According to r²SCAN+rVV10 shifted to the HSE06 gap, AgCa5Cl12 [C2/m, no. 12] has a theoretical onset–gap separation (E_onset − E_gap) of 0.62 eV, a direct absorption coefficient at 589 nm of 0.15 per μm and an ideal solar cell efficiency η (thickness L = 0.5 μm, direct absorption) of 12.6 %.
At the DFT-HSE06 level, Mo_Y in YAG (YAG) shows an E_ZPL (hole capture, initial charge 0) of 3.96 eV and an average vibrational quantum for hole capture by a center of charge 0 of 75 meV.
At the MACE-MPA-0 (machine-learned potential) level, SrAu2Zn2 [Fmmm] shows a mean atomic volume of 22.1 A^3/atom.
According to r²SCAN+U, CuGa2O4 (copper(II) gallate) [Pmma, no. 51] has a G of 67 GPa and an elastic modulus of 180 GPa.
At the DFT-r2SCAN level, Zn3Mg2La [P6/mmm, no. 191] shows an imaginary dielectric function ε2 (interband only) at 0.5 eV of 69, an imaginary dielectric function ε2 (interband only) at 0.75 eV of 40, an imaginary dielectric function ε2 (interband only) at 1 eV of 33, an imaginary dielectric function ε2 (interband only) at 1.25 eV of 25, an imaginary dielectric function ε2 (interband only) at 1.5 eV of 34 and an imaginary dielectric function ε2 (interband only) at 2 eV of 30.
According to DFT-r2SCAN, AlFe3Si2 [P4/mmm, no. 123] has a ħω_p of 4.9 eV, an rms Fermi velocity of 0.41 ×10⁶ m/s, a sum of the spin-up and spin-down DOS at the Fermi energy of 0.57 per eV per atom, a λ of 0.20, an electron-phonon coupling parameter for transport of 0.23 and an energy below which phonons contribute 50% of the transport coupling constant λtr of 32 meV.
According to DFT-r2SCAN, the (100) surface of NiSi3P3 [P21, no. 4] (outermost layer Si, subsurface 2 P) has a work function Φ of 5.21 eV.
In experiments on ZnSnO3 (R-3), the band gap is 3.7 eV (powder, optical absorption). At the DFT-r2SCAN level, ilmenite-type zinc metastannate shows a theoretical energy gap of 2.20 eV.